Simulation summary

compound, space group, theory, Sommerfeld parameter γ [mJ/(mol K²)], experiment
VHg, P2_1/m, PBEsol+DMFT, 7.878, -
NiSi, C2/m, PBEsol+DMFT, 1.496, NiSi (Pnma): Sommerfeld coefficient = 1.73 mJ/(mol K²)